Computed values

## Y2IrGe2 (#12)
DFT-r2SCAN results
ε2^inter(0.5 eV): 39
ε2^inter(0.75 eV): 30
ε2^inter(1 eV): 22
ε2^inter(1.25 eV): 19
ε2^inter(1.5 eV): 15
ε2^inter(2 eV): 16

## ordered Cd0.4Zn0.6S0.2Se0.8 (#160)
DFT-HSE06 results
unit cell dimension a: 4.113 angstrom
lattice constant c: 50.64 angstrom
mass per unit volume: 5.163 g/cm3
nearest-neighbor distance averaged over all atoms: 2.468 angstrom
shortest S–X distance (X in the first shell): 2.342 angstrom
maximum first-shell S–neighbour separation r_max: 2.535 angstrom

## Ba2SiP2 (#14), hole transport
r2SCAN with spin–orbit coupling results
remark: The undoped crystal's own electrons and holes change the coefficient by 10 μV/K or more up to 10¹⁸ per cm³ at 600 K and up to 10¹⁹ at 900 K, and the second set's often at heavier doping and lower temperature too. Those values, of which some even have their sign reversed, hang on the gap, and on giving electrons and holes the same relaxation time. r2SCAN usually makes a gap too narrow. HSE06 gives these bands a gap of 0.80 eV
maximum S²σ/τ at 300 K: 4.3 ×10¹⁰ W/(m K² s)
maximum S²σ/τ at 600 K: 11 ×10¹⁰ W/(m K² s)
maximum S²σ/τ at 900 K: 16 ×10¹⁰ W/(m K² s)

## TaW (Imma)
DFT-r2SCAN results
square root of the per-axis mean-square displacement (MSD) of Ta at 0 K: 0.026 angstrom
square root of the per-axis mean-square displacement (MSD) of W at 0 K: 0.026 angstrom

## MgCu6Al6 (#71)
DFT-r2SCAN results
G: 60.4 GPa
Young's modulus: 155 GPa
Poisson's ratio (μ): 0.28
mass per unit volume: 5.22 g/cm3
inverse volume compressibility: 120 GPa
elastic anisotropy index Aᵁ: 0.24

## SrRh3Ga2 (#191)
DFT-r2SCAN results
remark: metallic, and in good metals electrons carry most of the heat
Pugh's ratio B/G: 2.04
longitudinal wave speed cL: 5.13 km s⁻¹
transverse speed of sound: 2.80 km s⁻¹
average speed of sound: 3.12 km s⁻¹
Debye temperature TD: 357 K
κL,min: 0.88 W/m-K

## TiNb3Mn8 (#8)
DFT-r2SCAN results
Ti 3d projected DOS at the Fermi level (states/eV per Ti atom): 0.72
Nb 4d projected DOS at the Fermi level (states/eV per Nb atom): 0.76
Mn 3d projected DOS at the Fermi level (states/eV per Mn atom): 0.51

## glassy AlLaHfOxNy (Al:La:Hf = 73:17:10, O:N = 71:29)
r2SCAN+rVV10 results
remark: a learned potential made the glass
mass density ρm: 4.626 g/cm3
Young's modulus: 134.346 GPa
average cation CN: 4.829
average bond distance: 2.036 angstrom
formation energy per atom: -2.760 eV atom⁻¹

## CaLa2GeO6 (R-3)
r2SCAN+rVV10 results
computed band gap: 4.88 eV

## BeZnSn2As4 (#82), hole transport
r2SCAN with spin–orbit coupling results
remark: The undoped crystal's own electrons and holes change the coefficient by 10 μV/K or more up to 10¹⁸ per cm³ at 900 K, and the second set's often at heavier doping and lower temperature too. Those values hang on the gap, and on giving electrons and holes the same relaxation time. r2SCAN usually makes a gap too narrow. HSE06 gives these bands a gap of 1.09 eV
thermopower S with 1e+18 carriers/cm³ at 300 K: 398 μV K⁻¹
thermopower S with 1e+19 carriers/cm³ at 300 K: 227 μV K⁻¹
thermopower S with 1e+20 carriers/cm³ at 300 K: 98 μV K⁻¹
thermopower S with 1e+21 carriers/cm³ at 300 K: 38 μV K⁻¹

## Ti3AuGa2 (#123)
DFT-r2SCAN results
Fermi-level density of states g(EF) in the presence of SOC: 0.71 per eV per atom

## Hf3S3Se2Te (#156)
r2SCAN+rVV10 results
remark: doubtful: it includes the strain energy of another functional's geometry
ΔEf: -1.61 eV atom⁻¹

## LaY6In (#123)
DFT-r2SCAN results
incompressibility: 40 GPa

## Sc6GeTe5 (#12)
r2SCAN+rVV10 results
mass per unit volume: 5.52 g/cm3
signed distance to the hull of all other phases (positive above): 11 meV/atom
crystal binding energy relative to isolated atoms: 4.80 eV atom⁻¹
density of states at the Fermi level: 0.61 per eV per atom

## ordered Cd0.25Hg0.75Te (#25)
DFT-PBEsol results
remark: without LO-TO splitting
ω_max(Γ): 149 cm⁻¹

## ordered TaTe0.5S1.5 (#44)
r2SCAN+rVV10 results
real part ε1 of the complex permittivity for 633 nm light: 7.0
optical dielectric constant (imaginary part, 633 nm): 2.1

## CaYCo2Si4 (#38)
DFT-r2SCAN results
principal component of the electric field gradient at the calcium site: 1.50 ×10²¹ V/m²
asymmetry parameter of the electric field gradient at Ca: 0.27
magnitude of the Ca quadrupole coupling constant: 1.48 MHz
highest pure quadrupole resonance frequency of calcium: 0.314 MHz
principal component of the electric field gradient at the yttrium site: 3.68 ×10²¹ V/m²
asymmetry parameter of the electric field gradient at Y: 0.33

## CdZn2Se3 (#9), absolute temperature 300 K
r2SCAN+rVV10 results
a-axis κph within one 100 nm crystallite: 2.9 W/m-K
intragrain lattice thermal conductivity along b for a grain size of 100 nm: 2.5 W/m-K
lattice thermal conductivity κL of an individual 100 nm crystallite along the c axis: 2.8 W/m-K

## CuSeO3 (#14)
r2SCAN+U results
Neel temperature: 13 K
mean-field critical temperature: 57 K
Curie-Weiss temperature θCW: -14 K
bandwidth of the spin-wave dispersion: 30 meV
spin-wave velocity vsw (maximum): 5.5 km s⁻¹
lowest magnon velocity: 1.7 km s⁻¹
expt.: Néel temperature = 8 K (by magnetic susceptibility, on a single crystal)

## C-type Y2O3, N atom occupying an O lattice site adjacent to the H interstitial
DFT-HSE06 results
binding energy (Fermi energy at mid-gap, isolated defects minus complex): 1.85 eV
binding energy (Fermi energy at the conduction band edge, isolated defects minus complex): -0.24 eV
binding energy (neutral defects, isolated defects minus complex): 4.60 eV

## half-Heusler YNiBi (#216)
DFT-r2SCAN results
electron Fröhlich coupling constant: 0.149
Eb (electron polaron): 3.5 meV
Fröhlich electron-phonon coupling parameter for holes: 0.083
binding energy E_pol of a hole polaron: 1.9 meV
h⁺ polaron eff. mass: 0.29 m_0
average longitudinal optical (LO) phonon energy: 24 meV

## Ca2ScTaO6 (#225), lattice parameters set to Ca2ScBiO6 values
DFT (LDA) results
computed band gap: 2.99 eV

## AgFeSiO4 (#82)
r2SCAN+U results
incompressibility: 67 GPa

## GdZn12 (#139)
DFT-r2SCAN results
intraband plasma frequency: 5.09 eV
Fermi-surface rms average of vF: 9.20 ×10⁵ m/s
ρλ: 18.7 ×10⁻¹⁶ Ω m²
minimum plasma energy ħω_p: 4.31 eV
Drude plasma energy (maximum over directions): 6.37 eV
ρλ product along the best axis: 12.8 ×10⁻¹⁶ Ω m²

## HfAuZn (#189)
DFT-r2SCAN results
intraband plasma frequency: 2.93 eV
Fermi-surface rms average of vF: 5.01 ×10⁵ m/s
ρλ: 29.0 ×10⁻¹⁶ Ω m²
minimum plasma energy ħω_p: 0.56 eV
Drude plasma energy (maximum over directions): 5.01 eV
ρλ product along the best axis: 9.91 ×10⁻¹⁶ Ω m²

## CdScSe2 (#166)
DFT-r2SCAN results
ΔEf: -1.23 eV atom⁻¹

## NpB6 (#123)
HLE17 results
net spin moment: 0.00 μB per atom

## NbW2Mo4 (#69)
PBEsol+DMFT results
max. long-lived d moment (PM state): 0.069 μB
max. d-shell μ_inst: 1.754 μB
ratio of the quasiparticle effective mass to the band mass: 1.073

## ordered MgRuSn0.5Ge0.5 (#99)
DFT-r2SCAN results
energy width ΔE of the hyperbolic window: 0.02 eV
average interband contribution to Im(ε) in the 800–2500 nm range: 21

## Hg2Tl7 (#164)
DFT-r2SCAN results
ΔEf: -0.01 eV atom⁻¹

## (001)-oriented Ag2ZnI4 surface (#82)
DFT-r2SCAN results
surface energy per unit area: 0.12 J m-2

## BaPb (#63), temperature: 300
self-consistent phonons (a learned potential corrected by r2SCAN, on DFT's structure as the potential relaxed it when warm) results
lowest temperature of dynamical stability from SCPH with an r2SCAN-corrected MLIP: 0.0 K
SCPH anharmonicity σ at T = 300 K excluding zero-point fluctuations (interatomic potential corrected to the r2SCAN level): 0.24